First-principles data

Compound, Symmetry, Case, Method, Volume [Å³ per atom], experiment
In7AlSb8, Amm2, -3% uniaxial strain along [010], hybrid DFT (HSE06), 33.8, -
chalcopyrite zinc germanium nitride, -, -, PET-OMat-S+D3(BJ) (machine-learned potential), 11.5, ZnGeN2 (Pna21): volume = 11.40 Å³/atom (diffraction)